DFT results

Formula, Symmetry, System, Theory, Cell volume per atom [Å³ per atom], expt.
cubic Laves phase Co2Lu, -, -, DFT-r2SCAN, 14.6, volume = 15.06 Å³/atom (diffraction)
Ag3Sb4F24, #220, -, DFT-r2SCAN, 15.2, -
ordered Cd0.25Zn0.75S, #160, -, PBEsol+U, 20.7, -
BaLi4Te3, #166, -, r2SCAN+rVV10, 28.1, -
LiN3, #166, -, SCAN+rVV10, 10.5, -
Rh2NpSi2, #139, -, OFR2, 16.2, -
SnCu2S3, #9, -, DFT-r2SCAN, 20.0, "volume = 20.06 Å³/atom (293 K, diffraction)"
ZnNiSi, #62, -, DFT-r2SCAN, 13.2, -
SnCdK2S4, #5, -, WC, 28.1, -
Cu4Zr6TiSc, #107, -, PET-MAD-S 1.6 (machine-learned potential), 18.7, -
wurtzite CdSe, -, -2.25% axial strain in the [11-20] direction, DFT-r2SCAN, 28.7, unstrained CdSe (P63mc): volume = 28.05 Å³/atom (diffraction)
tetragonal perovskite HfSrO3, -, -1.5% axial strain in the [110] direction, PET-MAD-S 1.6 (machine-learned potential), 13.5, -